Calculated properties

| compound | method | equilibrium volume at room temperature [Å³/atom] | theoretical density at a temperature of 300 K [g/cm3] | static-lattice bulk modulus [GPa] | bulk modulus of elasticity at 0 K [GPa] | measured |
|---|---|---|---|---|---|---|
| ilmenite-type manganese metagermanate | r²SCAN+U | 10.59 | 5.51 | 181 | 176 | MnGeO3 (Pbca): volume = 12.07 Å³/atom (diffraction); MnGeO3 (orthopyroxene (enstatite type), Pbca): density = 4.777 g/cm³ (X-ray lattice constants) |